* MnFe3P2 in Pm: r2SCAN formation energy -0.40 eV per atom
* monoclinic TaW₄Mo in P2₁/m, monoclinic: r2SCAN interband ε2 (0.5 eV) 43, interband ε2 (0.75 eV) 22, interband ε2 (1 eV) 33, interband ε2 (1.25 eV) 33, interband ε2 (1.5 eV) 31, interband ε2 (2 eV) 22
* rhombohedral Ba₂CuAu₆Ga in R-3m, rhombohedral: r2SCAN colour CIELAB (L*) 79, colour CIELAB (a*) -6, colour CIELAB (b*) 7, colour CIELAB (C*) 9
* tetragonal Rh₃Ni₂ in I4/mmm, tetragonal, neutral Ni antisite on the Rh site (next to 8 Ni and 4 Rh), 25-atom supercell: PBEsol spin polarisation near the Fermi level -3.81 %, net spin moment of the cell 2.534 μB, largest spin moment on one atom 0.377 μB
* orthorhombic MgVO₃ in Cmcm, orthorhombic: r²SCAN+U bulk over shear modulus 3.26, longitudinal sound speed 7.56 km/s, transverse sound speed 3.53 km/s, mean sound speed 3.97 km/s, Debye temperature 492 K, minimum lattice thermal conductivity 1.4 W/(m K)
* SrNiS3 in P63/mmc: PET-MAD-S 1.6 (machine-learned potential) lowest optical phonon at the zone centre (negative if imaginary) 13.33 cm⁻¹
* cubic KY₃F₁₀ in Fm-3m, cubic, Zr substitutional on Y, under the most favorable growth conditions for the defect: r²SCAN with HSE06 band edges (remark: further charges may be stable) formation energy with Fermi level in mid gap -1.96 eV
* C15H16O4S in P-1: r²SCAN+rVV10 hole mass (at 9° from the normal to the bc plane) 11 m_e, hole mass (at 2° from b) 29 m_e
* tetragonal PrOBr in P4/nmm, tetragonal, O self-interstitial: r²SCAN+rVV10 with HSE06 band edges (remark: further charges may be stable) unpaired electrons (charge +2) 0.00, unpaired electrons (charge 0) 0.00, unpaired electrons (charge -1) 1, unpaired electrons (charge -2) 0.00
* Cu2CdSiS2Se2 in Fmm2, (110) surface, 5.5 Å film: r2SCAN surface energy 0.46 J/m²
* monoclinic Ni(SCN)₂ in C2/m, monoclinic: r²SCAN+rVV10 calculated band gap 1.48 eV [experiment: band gap = 2.5 eV (powder, diffuse reflectance)]
* MnTiSb2O8 in Cmmm, (100) surface, ending in 2 O over MnTiSb2O4, from the bulk band edges: r²SCAN+U surface ionization energy 6.31 eV